Calculations on ScICl [C2/m] with a learned potential, harmonic, on a structure that the potential relaxed and DFT didn't yield a ratio of the lowest phonon gap's upper edge to its lower (1 if there is no gap) by a learned potential of 1.15, a zero-point energy by a learned potential of 28.5 meV per atom and a vibrational entropy at 298 K by a learned potential of 111.6 J/(mol K). Calculations on rock-salt LaAs [Fm-3m] with PET-OMAD-S (machine-learned potential) yield a mean linear thermal expansion coefficient at 300 K of 12.42 10⁻⁶/K, a mean Grüneisen parameter at 300 K of 1.997, a heat capacity at constant pressure at 300 K of 49.92 J/(mol K) and an entropy at 298.15 K of 90.00 J/(mol K). With PET-MAD, harmonic (on a structure that the potential relaxed and DFT didn't), we obtain for CaLi2Mg3 [P6/mmm, hexagonal] (element: Ca) a ratio of the lowest phonon gap's upper edge to its lower (1 if there is no gap) by a learned potential of 1.2, a zero-point energy by a learned potential of 35.5 meV per atom, a vibrational entropy at 298 K by a learned potential of 189.0 J/(mol K), a harmonic heat capacity at 298 K by a learned potential of 137.4 J/(mol K), a mean frequency of Ca's vibrations by a learned potential of 106 cm⁻¹ and a root-mean-square displacement of Ca along one axis at 298 K by a learned potential of 0.148 Å. With r2SCAN, quasi-harmonic to first order, at constant pressure, we obtain for Nb4SnB2S [P-6m2] a heat capacity at constant pressure at 300 K by r2SCAN of 167.2 J/(mol K). Calculations on CoNi3O4 [R-3m, rhombohedral] with harmonic phonons (r2SCAN+U, with PBEsol+U's Born charges) yield a ratio of the lowest phonon gap's upper edge to its lower (1 if there is no gap) by r2SCAN+U of 1, a zero-point energy by r2SCAN+U of 59.2 meV per atom, a vibrational entropy at 298 K by r2SCAN+U of 152.0 J/(mol K) and a harmonic heat capacity at 298 K by r2SCAN+U of 162.4 J/(mol K). Calculations on BiCl6Cs2Li [Fm-3m, cubic] with PBEsol yield a lowest optical phonon at the zone centre (negative if imaginary) of 25.32 cm⁻¹, a mean linear thermal expansion coefficient at 300 K of 43.11 10⁻⁶/K, a mean Grüneisen parameter at 300 K of 2.095, a heat capacity at constant pressure at 300 K of 260.8 J/(mol K) and an entropy at 298.15 K of 464.1 J/(mol K). With LDA, we obtain for rock-salt potassium hydride (KH) (remark: doubtful) a mean linear thermal expansion coefficient at 300 K of 29.25 10⁻⁶/K, a mean Grüneisen parameter at 300 K of 1.043, a heat capacity at constant pressure at 300 K of 37.56 J/(mol K) and an entropy at 298.15 K of 48.02 J/(mol K). Experimentally, KH (Fm-3m) has a linear thermal expansion coefficient of 31.9 10⁻⁶/K (295 to 543 K, in situ synchrotron powder XRD) and a heat capacity of 38 J/(mol K) (298 K). With r2SCAN, harmonic, at constant volume, we obtain for AsCuSr [P63/mmc, hexagonal] a harmonic heat capacity at 298 K by r2SCAN of 72.0 J/(mol K). Calculations on ErSi [Cmcm] with PBEsol, quasi-harmonic to first order, at constant pressure yield a heat capacity at constant pressure at 300 K by PBEsol of 47.0 J/(mol K). With PBEsol, quasi-harmonic to first order, at constant pressure, with the electrons' part, if any, we obtain for NaLi2As [Fm-3m] a heat capacity at constant pressure at 300 K by PBEsol of 94.0 J/(mol K). With PET-OMAD-S (machine-learned potential), we obtain for L12 Al3Li a lowest optical phonon at the zone centre (negative if imaginary) of 216.5 cm⁻¹, a mean linear thermal expansion coefficient at 300 K of 15.29 10⁻⁶/K, a mean Grüneisen parameter at 300 K of 1.186, a heat capacity at constant pressure at 300 K of 90.36 J/(mol K) and an entropy at 298.15 K of 97.56 J/(mol K). Calculations on Bi2O6PbTe [Cmc21, orthorhombic] with a learned potential, harmonic, at constant volume, on a structure that the potential relaxed and DFT didn't yield a harmonic heat capacity at 298 K by a learned potential of 209 J/(mol K). With PBEsol, we obtain for AlLi2Pt [F-43m, cubic] a lowest optical phonon at the zone centre (negative if imaginary) of 210.5 cm⁻¹, a mean linear thermal expansion coefficient at 300 K of 14.24 10⁻⁶/K, a mean Grüneisen parameter at 300 K of 1.489, a heat capacity at constant pressure at 300 K of 86.92 J/(mol K) and an entropy at 298.15 K of 99.68 J/(mol K). Calculations on PbICl [Pnma] (temperature: 300) with PET-OMAD, anharmonic (SCPH), at 300 K (on a structure that the potential relaxed and DFT didn't) yield a volume at 300 K by SCPH in a learned potential of 30.13 Å³ per atom and a vibrational entropy at 300 K by SCPH in a learned potential of 153.0 J/(mol K). Calculations on NaCl-type rubidium hydride (RbH) with LDA (remark: doubtful) yield a mean linear thermal expansion coefficient at 300 K of 29.07 10⁻⁶/K, a mean Grüneisen parameter at 300 K of 0.994, a heat capacity at constant pressure at 300 K of 38.88 J/(mol K) and an entropy at 298.15 K of 60.72 J/(mol K). With PBEsol+DMFT at 600 K, we obtain for cubic SrVO3 [Pm-3m] (double counting: following, kelvin: 600) a magnetic ions' share of the states at the poorer edge of the gap by DMFT, taken as 0 if there is no gap or a wide band sets it of 0.0 % and an electronic heat capacity coefficient by DMFT of 7.5 mJ/(mol K²). In experiments on SrVO3 (Pm-3m), the Sommerfeld coefficient is 8.2 mJ/(mol K²) (from about 0.5 to 20 K, by heat-pulse calorimetry, on a polycrystal). With a learned potential, quasi-harmonic to first order, at constant pressure, on a structure that the potential relaxed and DFT didn't, we obtain for CaAgSn [Pnma] a heat capacity at constant pressure at 300 K by a learned potential of 74.1 J/(mol K). Calculations on F2O11Te4 [C2, monoclinic] with a learned potential, harmonic, on a structure that the potential relaxed and DFT didn't yield a ratio of the lowest phonon gap's upper edge to its lower (1 if there is no gap) by a learned potential of 1.14, a zero-point energy by a learned potential of 80.4 meV per atom and a vibrational entropy at 298 K by a learned potential of 260 J/(mol K). Calculations on As2BaCd2 [C2/m, monoclinic] with PET-OMAD-S (machine-learned potential) yield a mean linear thermal expansion coefficient at 300 K of 17.54 10⁻⁶/K, a mean Grüneisen parameter at 300 K of 1.648, a heat capacity at constant pressure at 300 K of 124.65 J/(mol K) and an entropy at 298.15 K of 219.80 J/(mol K). With PBEsol, harmonic, we obtain for InTi [P4/mmm, tetragonal] a ratio of the lowest phonon gap's upper edge to its lower (1 if there is no gap) by PBEsol of 1, a zero-point energy by PBEsol of 30.4 meV per atom, a vibrational entropy at 298 K by PBEsol of 66.4 J/(mol K) and a harmonic heat capacity at 298 K by PBEsol of 47.2 J/(mol K). Calculations on Ga2Nb3 [P4/mbm, tetragonal] with PBEsol, quasi-harmonic to first order, at constant pressure, with the electrons' part, if any yield a heat capacity at constant pressure at 300 K by PBEsol of 118.0 J/(mol K). With r2SCAN+rVV10, harmonic, at constant volume, we obtain for F14Li2OTi2W [I41/a, tetragonal] a harmonic heat capacity at 298 K by r2SCAN of 392 J/(mol K). With PET-OMAD-S (machine-learned potential), we obtain for α-quartz-type beryllium difluoride (BeF2) a lowest optical phonon at the zone centre (negative if imaginary) of 86.63 cm⁻¹, a mean linear thermal expansion coefficient at 300 K of 24.09 10⁻⁶/K, a thermal expansion coefficient across the c axis at 300 K of 21.84 10⁻⁶/K, a thermal expansion coefficient along the c axis at 300 K of 28.58 10⁻⁶/K, a mean Grüneisen parameter at 300 K of 0.569 and a heat capacity at constant pressure at 300 K of 51.27 J/(mol K). When BeF2 (P3121) is measured, the heat capacity is 51.81 J/(mol K) (298.15 K, evaluated compilation). When BeF2 (amorphous) is measured, the linear thermal expansion coefficient is 4 10⁻⁶/K and the linear thermal expansion coefficient is 6.8 10⁻⁶/K. With PET-OMAD-S (machine-learned potential), we obtain for Al3InSb4 [P-43m] a mean linear thermal expansion coefficient at 300 K of 8.370 10⁻⁶/K, a mean Grüneisen parameter at 300 K of 0.957, a heat capacity at constant pressure at 300 K of 186.56 J/(mol K) and an entropy at 298.15 K of 285.52 J/(mol K). With self-consistent phonons (a learned potential corrected by r2SCAN, on DFT's structure as the potential relaxed it when warm), we obtain for Cu2In2S6Si [Cc, monoclinic] a temperature from which it is stable by SCPH in a potential corrected to r2SCAN of 0.0 K, a static frequency of the softest mode that doubles the cell at 300 K by SCPH in a potential corrected to r2SCAN of 32 cm⁻¹, a static frequency of the lowest optical mode at Γ at 300 K by SCPH in a potential corrected to r2SCAN of 39 cm⁻¹, a static frequency of the lowest optical mode at Γ, if it's polar, at 300 K by SCPH in a potential corrected to r2SCAN of 39 cm⁻¹, a lowest static frequency in the superlattice at 300 K by SCPH in a potential corrected to r2SCAN of 32 cm⁻¹ and a vibrational entropy at 300 K by SCPH in a potential corrected to r2SCAN of 349 J/(mol K). Calculations on B8ThU3 [P6/mmm, hexagonal] with PBEsol, quasi-harmonic to first order, at constant pressure, with the electrons' part, if any yield a heat capacity at constant pressure at 300 K by PBEsol of 215 J/(mol K). With PBEsol, we obtain for BInP2 [P3m1, trigonal] an entropy at 298.15 K of 94.24 J/(mol K). With PBEsol, we obtain for antifluorite disodium oxide (Na2O) (external pressure of 5 GPa) a lowest optical phonon at the zone centre (negative if imaginary) of 267.2 cm⁻¹, a mean linear thermal expansion coefficient at 300 K of 17.78 10⁻⁶/K, a mean Grüneisen parameter at 300 K of 1.343, a heat capacity at constant pressure at 300 K of 66.27 J/(mol K) and an entropy at 298.15 K of 67.32 J/(mol K). Measurements on Na2O (Fm-3m) at ambient pressure find a heat capacity of 69.1 J/(mol K) (298 K) and a standard entropy of 75.06 J/(mol K) (298.15 K). With r2SCAN, harmonic, we obtain for Ba3SrSn3Si [Amm2] a ratio of the lowest phonon gap's upper edge to its lower (1 if there is no gap) by r2SCAN of 1.05, a zero-point energy by r2SCAN of 18.5 meV per atom and a vibrational entropy at 298 K by r2SCAN of 368.8 J/(mol K). Calculations on fcc Ir [Fm-3m] with PET-OMAD-S (machine-learned potential) yield a mean linear thermal expansion coefficient at 300 K of 6.951 10⁻⁶/K, a mean Grüneisen parameter at 300 K of 2.847, a heat capacity at constant pressure at 300 K of 24.30 J/(mol K) and an entropy at 298.15 K of 34.30 J/(mol K). As measured, it has a linear thermal expansion coefficient of 6.6 10⁻⁶/K (fcc, 293 K), a Grüneisen parameter of 1.97, a heat capacity of 25 J/(mol K) (fcc) and a standard entropy of 36.4 J/(mol K) (fcc, 298 K). Calculations on PdSr [Cmcm, orthorhombic] with PET-OMAD-S (machine-learned potential) yield a lowest optical phonon at the zone centre (negative if imaginary) of 81.68 cm⁻¹, a mean linear thermal expansion coefficient at 300 K of 14.89 10⁻⁶/K, a mean Grüneisen parameter at 300 K of 1.196, a heat capacity at constant pressure at 300 K of 49.70 J/(mol K) and an entropy at 298.15 K of 91.52 J/(mol K). With PBEsol, harmonic, at constant volume, we obtain for Al2Au2Th [I4/mmm, tetragonal] (element: Au) a harmonic heat capacity at 298 K by PBEsol of 117.0 J/(mol K).